DFT results

Compound	Space group	System	Theory	Remark	Result	lab value
CdAg2SiTe2Se2	C2, #5	-	HSE06+SOC	-	undoped conductivity over relaxation time (600 K) 3.3e-05 ×10¹⁸ per Ω m s; undoped conductivity over relaxation time (900 K) 0.0033 ×10¹⁸ per Ω m s	-
B5N2P2As	I-4m2	Se substituting for P, 25% Se	r2SCAN+SOC	-	computed widest gap near the Fermi level 0.332 eV; computed gap between filled and empty levels 0.000 eV	-
AuTl2AsS4	P21/m, #11	-	r2SCAN+rVV10	-	energy above hull 3 meV/atom; cohesive energy 3.28 eV/atom; density 6.64 g/cm³; formation energy with spin-orbit coupling -0.247 eV/atom	-
GaPtNiY	P63mc, #186	-	r2SCAN	-	states at Fermi level with spin-orbit coupling 0.57 per eV per atom	-
Pd2CaSr7O12	R32, #155	valence-band holes	HSE06+SOC	-	highest power factor over relaxation time (300 K) 6.0 ×10¹⁰ W/(m K² s); highest power factor over relaxation time (600 K) 12 ×10¹⁰ W/(m K² s); highest power factor over relaxation time (900 K) 16 ×10¹⁰ W/(m K² s)	-
crystalline TaZrN2 on HfO2	-	-	r2SCAN	a learned potential made the glass; this method failed its lab check	effective work function 4.062 eV	-
SnK2Cl3F	Cc, #9	-	r2SCAN	-	magnetic moment 0.00 μB/atom	-
Rh2HgSe4	Fd-3m, #227	rhodium monovacancy (V_Rh)	r2SCAN with HSE06 band edges	-	transition level above valence band (+1/-1) 0.28 eV; transition level below conduction band (+1/-1) 0.67 eV; transition level above valence band (-1/-2) 0.78 eV; transition level below conduction band (-1/-2) 0.17 eV; transition level above valence band (-2/-3) 0.91 eV; transition level below conduction band (-2/-3) 0.04 eV	-
NbCa2N3	C2/c, #15	-	r2SCAN	-	mean distance from Ca to its 5 nearest neighbours 2.418 Å	-
Cr4Mo3V2	P-3m1, #164	-	r2SCAN	-	states at the Fermi level per eV per atom of its element (V 3d) 0.61; states at the Fermi level per eV per atom of its element (Mo 4d) 0.37; states at the Fermi level per eV per atom of its element (Cr 3d) 0.40	-
HfWMn4	F-43m	+4.5% uniaxial strain along [111], other dimensions held	PBEsol+DMFT	-	computed band gap 0.00 eV	-
LiTaF6	C2/m	on the lattice of LiVF6	DD-PBE0+SOC	-	computed smallest direct gap 11.76 eV	-
As(0001) contact to 1L-SnSe	-	-	r2SCAN+rVV10 with HSE06 band edges	this method failed a lab check: a barrier's change between two contacts, against spectra	electron barrier 1.11 eV; hole barrier 0.431 eV	-
SnMgAg2Te4	I-42m, #121	valence-band holes	HSE06+SOC	-	Seebeck coefficient at 600 K (doping 1e+18 per cm³) 546 μV/K; Seebeck coefficient at 600 K (doping 1e+19 per cm³) 355 μV/K; Seebeck coefficient at 600 K (doping 1e+20 per cm³) 181 μV/K; Seebeck coefficient at 600 K (doping 1e+21 per cm³) 72 μV/K	-
Sn in place of Al or Ga at the interface of Al0.5Ga0.5As on GaAs(001)	-	1.56×10¹⁴ per cm²	r2SCAN	-	energy relative to the main interface site (in place of Al, in the interior of Al0.5Ga0.5As) 0.08 eV; energy relative to the main interface site (in place of Ga, in the interior of Al0.5Ga0.5As) -0.03 eV	-
Pd3Ba2	Immm, #71	on the lattice of Sr2Pd3	MACE-MPA-0 (machine-learned potential)	without LO-TO splitting	highest zone-center phonon 170 cm-1	-
ZnAgPO4	P21/c, #14	chlorine substituting for oxygen (Cl_O), site 4e at 0.07 0.12 0.19	r2SCAN with HSE06 band edges	-	zero phonon line (hole capture at charge -1) 2.37 eV; relaxation energy (hole capture at charge -1) 0.83 eV; mean phonon energy (hole capture at charge -1) 55 meV; classical barrier to nonradiative capture (hole capture at charge -1) 0.71 eV; emission peak if radiative (hole capture at charge -1) 1.54 eV; emission width at 300 K (hole capture at charge -1) 0.57 eV	-
GaAl3Pt2Rh4Ir2Mn4	Fmm2, #42	-	PBEsol	-	formation energy -0.57 eV/atom	-
CrSrF4	I4/mcm, #140	spins alternating (101) planes	LDA+U	-	magnetic moment 0.00 μB/atom	-
Ir2MgGe2	P4/nmm, #129	-	r2SCAN	-	nearest neighbours (Ir–Ge) 2.42 Å; nearest neighbours (Mg–Ge) 3.03 Å	-
SnPd6Hf	P4/mmm, #123	-	r2SCAN	-	wavelength (dip in reflectance) 610 nm; reflectance (dip in reflectance) 56 %	-
Zn7Cd	Fm-3m, #225	-	GAM	without LO-TO splitting	highest zone-center phonon 200 cm-1	-
cubic PbCsBr3	Pm-3m, #221	-	r2SCAN	-	density 4.60 g/cm³; energy above competing phases 20 meV/atom; cohesive energy 2.98 eV/atom	PbCsBr3 (orthorhombic, Pnma): density 4.87 g/cm³ (300 K)
Zn4CdSe5(001) surface	I-4m2, #119	a half-occupied layer of Zn termination above Se, Zn, Se, Zn, Se and Cd, from the bulk band edges	r2SCAN	-	surface ionization energy 5.66 eV	-
Ga6Zn2Cu	R3, #146	-	r2SCAN	-	permittivity at 633 nm (ε1) -41; permittivity at 633 nm (ε2) 24	-
Li3MoO4	Pmmn	-	HSE06	-	sizes of the largest moments within atomic spheres (Mo) 0.43 μB	-
ZnO2	Pa-3, #205	-	HSE06	-	computed band gap 4.51 eV	ZnO2 (Pa-3): band gap 4.5 eV (nanostructure, optical measurement)
VLiCs2I6	C2/m, #12	-	HSE06	-	computed band gap 1.85 eV	-
diamond cubic Si	-	zinc-indium pair (Zn_Si–In_Si)	HSE06	-	binding energy (positive if they attract) (In_Si(0) + Zn_Si(0) → In_Si–Zn_Si(0)) 1.41 eV; binding energy (positive if they attract) (In_Si(-1) + Zn_Si(0) → In_Si–Zn_Si(-1)) 1.29 eV	-
AgCd2AlS4	I-42m	-	PBEsol	-	elastic constant C33 79.18 GPa; elastic constant C44 26.64 GPa; Poisson's ratio (Hill average) 0.368; longitudinal speed of sound in a polycrystal 4.551 km/s; transverse speed of sound in a polycrystal 2.079 km/s; elastic Debye temperature 246.6 K	-
Ru2SrO6	P63/mcm, #193	at 600 K	r2SCAN	-	median free path (heat carriers) 11 nm; median speed (heat carriers) 2.6 km/s; median lifetime (heat carriers) 4.1 ps	-
Ga2Y5Si2	Cmce, #64	-	r2SCAN	-	mean Bader basin volume (Y) 17.4 Å³; mean Bader basin volume (Ga) 34.5 Å³; mean Bader basin volume (Si) 30.5 Å³	-